Simulation summary

Compound	Symmetry	Method	Bulk elastic modulus [GPa]	lab value
Au₃Ag₄	#12	PET-OMat-S (machine-learned potential)	102	-
InV3O9	C2/c	r²SCAN+U	33	-
vacancy-ordered double perovskite Cs₂TeBr₆	-	r²SCAN+rVV10	15	bulk modulus 14 GPa (powder, synchrotron X-ray diffraction to 10.3 GPa in neon)
TiNiSb	P63mc	PET-OMat-S (machine-learned potential)	116	-
TbBr	#166	r²SCAN+D4	25	-
Mg2Zn2SnGeO8	C2/m	MACE-MPA-0+D3(BJ) (machine-learned potential)	147	-
Mg4Ag5Au	C2/m	DFT (r2SCAN)	80	-
Ca₃Mg₇Sn₄	#12	DFT (r2SCAN)	43	-
ulexite (NaCaB₅O₆(OH)₆·5H₂O)	-	HSEsol, Reuss's bound, as under hydrostatic pressure	40	-
ZrV2Ti3Ge2Si	Amm2	MACE-MPA-0 (machine-learned potential)	144	-
Li3TaO4	I-43m	DFT (r2SCAN)	107	-
CaPd2Au	R-3m	DFT (r2SCAN)	112	-
MgSiF₆	#201	DFT (r2SCAN)	41	-
MgHf₂Ga₂	#127	DFT (r2SCAN)	112	-
HfTeS₄	#12	r²SCAN+rVV10	35	-
In₂Te₅(I)	-	PET-OMat-S+D3(BJ) (machine-learned potential)	20	-
YAl₇N₈	#8	DFT (r2SCAN)	188	-
Nb₁₄WIn	#123	DFT (r2SCAN)	176	-
Ca₃Ni₄Si₂	#12	DFT (r2SCAN)	79	-